Calculated properties

bismuth titanium oxide Bi8Ti4O21 (#5) | r2SCAN | electronic band gap at the r2SCAN level without SOC 1.95 eV
cobalt vanadium selenide Co3VSe4 (#160) | r2SCAN | density-of-states mass of conduction electrons 12 mₑ | 300 K effective density of conduction-band states NC 1.1e+21 cm⁻³ | spacing of the two lowest conduction bands in the spin channel of the CBM 0.00 eV | hole effective mass mh* 4.9 mₑ | hole density-of-states effective mass 8.7 mₑ | effective density of states in the valence band at room temperature 6.4e+20 cm⁻³
hexagonal FeGe (#191) | r2SCAN | maximum phonon wavenumber 326 1/cm | mean phonon frequency 189 1/cm | Debye temperature from the mean phonon frequency 362 K | max. phononic bandgap width 0 1/cm | phonon zero-point energy EZP 35.1 meV/atom | specific heat capacity at constant volume cV (T = 298 K) 0.360 J g⁻¹ K⁻¹; vs measured: FeGe (cubic B20, P213): Debye temperature 390 K (single crystal, calorimetric, low-temperature specific heat)
Sn7Ge3PbSi (P3m1) | r2SCAN (remark: without LO-TO splitting) | highest phonon wavenumber at q = 0 (without LO–TO splitting) 306 1/cm
titanium nickel phosphide TiNi4P2 (#136), (001)-oriented surface, 5.3 Å slab | r²SCAN+rVV10 | calculated energy band gap 0.00 eV
Ag2HgSiTe4 (#121) | r²SCAN+rVV10 | mean onsite force constant of the silver atoms 57 N/m | mean onsite force constant of the mercury atoms 52 N/m | mean onsite force constant of the silicon atoms 167 N/m | mean onsite force constant of the tellurium atoms 115 N/m
Mg-Ni-Pt compound MgNiPt2 (#65) | r2SCAN | density of states at the Fermi level 0.59 per eV per atom
potassium cadmium bromide K4CdBr6 (#167) | r²SCAN+rVV10 | closest Cd–Br contact distance 2.79 angstrom | closest K–Br contact distance 3.21 angstrom
tetragonal Ta4N5(001)/cubic CaSe(100) interface | r²SCAN+rVV10 | d_min (film–substrate) 2.47 angstrom | interface dipole 0.27 eV
AgAl3As2Te2 (#115), positive charge carriers (holes) | HSE06 + spin-orbit coupling | thermoelectric power at 900 K and a carrier density of 1e+18 cm⁻³ 739 μV/K | thermoelectric power at 900 K and a carrier density of 1e+19 cm⁻³ 541 μV/K | thermoelectric power at 900 K and a carrier density of 1e+20 cm⁻³ 343 μV/K | thermoelectric power at 900 K and a carrier density of 1e+21 cm⁻³ 140 μV/K
Nb-Fe-Al compound NbFe6Al6 (#71) | r2SCAN | density ρ 5.62 g/cc
scandium zirconium nitride Sc3Zr2N4 (#12) | r2SCAN | density of states at the Fermi level 0.29 per eV per atom